First-principles data

* Fe4GaSb12 (Im-3, cubic): r2SCAN meta-GGA Bader partial charge averaged over Fe sites 0.07 e, Bader partial charge averaged over Ga sites 0.32 e, Bader partial charge averaged over Sb sites -0.05 e
* Mg2Ag8Al (Immm, orthorhombic): r2SCAN meta-GGA ρ × λ (worst axis) 19.6 ×10⁻¹⁶ Ω m²
* Nb2C (201) [Pnma] on top of Ar (111) [Fm-3m]: r2SCAN+rVV10 shortest interfacial contact distance 2.87 Å, interface dipole 0.851 eV
* LaScCu2O4 (P-3m1, trigonal): r2SCAN meta-GGA theoretical smallest direct gap 2.484 eV
* Ti4O7 (P1): HSE06 hybrid DFT theoretical minimum direct band gap 1.28 eV
* Cu2V2O7 (P-1): r2SCAN meta-GGA shear modulus of elasticity 39.0 GPa, E 100 GPa, ν 0.29, calculated density 4.24 g cm⁻³, bulk modulus of elasticity 70.5 GPa, A^U 1.2 [experiment: bulk modulus 67 GPa (give or take 8, at room temperature, by x-ray diffraction under pressure, on a single crystal); Cu2V2O7 (β (ziesite), C2/c): density 3.86 g/cm³ (measured specific gravity, synthetic)]
* ZrRuRhPt (Pmmm): r2SCAN meta-GGA real part of the dielectric function at 633 nm -2.2, imaginary part of the dielectric constant at a wavelength of 633 nm 20
* C8H16N4S2 (P-1): r2SCAN+rVV10 per-atom electron population of the occupied C(2p) states 2.8, band center ε_2p − E_VBM of occupied C states -5.80 eV, per-atom electron population of the occupied H(1s) states 0.7, band center ε_1s − E_VBM of occupied H states -6.38 eV, per-atom electron population of the occupied N(2p) states 3.7, band center ε_2p − E_VBM of occupied N states -5.73 eV